DFT results

compound; space group; measured; theory; pressure coefficient of the highest-frequency mode [cm-1/GPa]; mode Grüneisen parameter γ of the highest optical phonon; lowest mode gamma of vibrations at 50 cm-1 or higher; bulk modulus (K) [GPa]
LaVO3 (lanthanum vanadite); No. 14; -; r2SCAN+U; 5.8; 1.51; -1.9; 177
Ba3CoNb2O9 (barium cobalt niobate); No. 164; -; r2SCAN+U; 6.2; 1.16; 0.46; 147
cubic Ti3Zn2O8; -; -; r2SCAN; 4.8; 0.90; -0.6; 140
Al16Pd7Zr6; No. 225; -; r2SCAN; 4.3; 1.60; 1.34; 141
LaBa5O6; No. 12; -; r2SCAN; 5.4; 1.17; 0.9; 81
Hf8C5N3; No. 166; -; r2SCAN; 3.2; 1.19; 1.19; 259
GdFeO3-type SRO; -; bulk modulus 171.5 GPa (polycrystal, speeds of sound); r2SCAN; 7.9; 2.37; 0.36; 190
AlCo4Mn3; No. 139; -; r2SCAN; 3.2; 1.80; 1.35; 201
L12 CuPd3; -; -; r2SCAN; 3.1; 2.43; 2.2; 179
G-phase Al16Ni7Ti6; -; -; r2SCAN; 4.8; 1.62; 1.27; 143
spinel cadmium ferrite; -; -; r2SCAN+U; 5.2; 1.33; -0.3; 170
TiVO3; R-3; -; r2SCAN+U; 1.8; 0.54; 0.47; 189
AgHf2; No. 139; -; r2SCAN; 1.8; 1.40; 1.0; 120
AlNiNd; No. 189; -; r2SCAN; 5.9; 1.60; 0.9; 86
Zr6FeGa2; P-62m; -; r2SCAN; 1.3; 0.60; 0.2; 104
Ba2CuF6; Cmce; -; r2SCAN; 3.8; 0.44; -0.3; 60